Computed values

| formula | space group | system | lab value | functional | mean atomic volume [A^3/atom] |
|---|---|---|---|---|---|
| B1 MgSe | - | - | - | PBEsol | 20.2 |
| SnLa | Cmcm | - | - | MACE-MPA-0 (machine-learned potential) | 32.2 |
| VBa₂I₆ | P2₁/c | - | - | r²SCAN+U+rVV10 | 39.3 |
| AuNi₄Zr | F4̄3m | - | - | PBEsol | 12.8 |
| MnPS3 | C2/m | - | - | r²SCAN+rVV10 | 20.4 |
| Zn₂FeMnZr₄ | P4/mmm | 1/1 SL | - | MS1 | 17.1 |
| PbBi2HfO6 | R3 | - | - | PBEsol | 15.6 |
| rhombohedral double perovskite BiBa₂SbO₆ | - | ε_biax = +2% in the (0001) plane | unstrained BiBa2SbO6 (R-3): volume 15.66 Å³/atom (diffraction) | PBEsol+D3(BJ) | 15.9 |
| FeY₃Se | P2₁/m | - | - | r2SCAN | 25.0 |
| TiTaMn2 | Fm-3m | - | - | r2SCAN | 13.6 |
| MnO | F-43m | - | MnO (Fm-3m): volume 10.99 Å³/atom (diffraction) | PBEsol | 13.1 |
| PaScSe₄ | C2/m | - | - | r²SCAN+rVV10 | 28.1 |
| KPbBiSe3 | P21/m | - | - | r²SCAN+rVV10 | 29.8 |
| SnIn₂S | I4̄2d | - | - | r²SCAN+rVV10 | 30.5 |
| SnAlAu | C2/m | - | - | r2SCAN | 20.6 |
| V2AlC MAX phase | P63/mmc | -1.5% biaxial strain in the (10-10) plane | - | r2SCAN | 11.6 |
| Ni₂Re | Cmcm | - | - | r²SCAN+rVV10 | 11.7 |
| FeRuBi₂O₆ | Cm | - | - | MACE-MPA-0 (machine-learned potential) | 13.6 |
| GaIn₂TlBr₄ | P2/m | - | - | r²SCAN+rVV10 | 34.0 |
| NaHF2 | R-3m | - | volume 11.98 Å³/atom (diffraction) | r2SCAN | 11.6 |
| OsScPb₂O₆ | C2/m | - | - | r2SCAN | 13.0 |
| In₄Pt₂LuY | Amm2 | - | - | PBEsol | 21.2 |
| GaCr | R3̄m | - | volume 13.78 Å³/atom (diffraction) | r2SCAN | 14.9 |
| SnNiMg₂ | P6₃/mmc | - | - | r2SCAN | 18.1 |
| Al₄P₃As | P4̄m2 | ε_biax = +1% in the (001) plane | - | HSE06 | 21.2 |
| CdMgTe₂ | P4̄m2 | - | - | WC | 34.2 |
| Ga₃Zn₆Au₃Sr₂Ba | Fmm2 | - | - | r2SCAN | 21.2 |
| Al₂PtIrLa | P4/nmm | - | - | r2SCAN | 19.1 |
| Zr₂Hf₂SiC₂ | Cmcm | - | - | HSE06 | 15.7 |
| AlBN₂ | R3m | uniaxial strain ε = +1.6% along [0001] | - | r2SCAN | 8.3 |
| ZnPd₅Ti₆ | Cmmm | - | - | r2SCAN | 15.4 |
| In3GaP3As | Cm | - | - | PET-OMAD-S (machine-learned potential) | 24.7 |